Simulation summary

At the HSE06 level, BaLaCu2Sn2 in P-3m1, #164 shows a calculated band gap of 0.00 eV.
At the HSE12s level, Ge2MnSe4 in R-3m shows a calculated band gap of 0.00 eV.
At the HSE06 level, Ag2Cr2PS6 in C2/m, #12 shows a calculated band gap of 1.01 eV.
According to r2SCAN+D3(BJ), Ca2Ir4InGe3 in P-4m2, #115 ([001] axis strained uniaxially by -3.6%) has a calculated band gap of 0.00 eV.
According to HSE06, wolframite-type nickel molybdate in P2/c, #13 (ε_biax = -2% in the (001) plane) (remark: not the ground state) has a calculated band gap of 2.88 eV. Experiment gives unstrained NiMoO4 (P2/c) a band gap of 1.7 eV (polycrystal, 295 K, optical reflectance edge).
According to r²SCAN, ScNi4Sn in F-43m has a calculated band gap of 0.00 eV.
According to r2SCAN+SOC, Zr2TaVGe2 in Immm, #71 has a calculated band gap of 0.00 eV.
According to HSE06, cristobalite-type boron phosphate (at the r²SCAN equilibrium geometry) has a calculated band gap of 9.51 eV.
According to HSE06, InAl2B2As5 in C2 (Cm order with 53% unlike pairs) has a calculated band gap of 0.98 eV.
At the PBEsol level, germanium disulfide (GeS2) in P3_121, #152 shows a calculated band gap of 1.70 eV. Experimentally, GeS2 (amorphous) has an optical gap of 3.2 eV (298 K, approximate).
According to PBEsol, Fe8Co4PbGe3 in P-43m, #215 has a calculated band gap of 0.00 eV.
According to PBEsol, BeSn2ZnTe4 in C2/m, #12 ((001) biaxial strain, ε∥ = -3%, ε⊥ = 0) has a calculated band gap of 0.00 eV.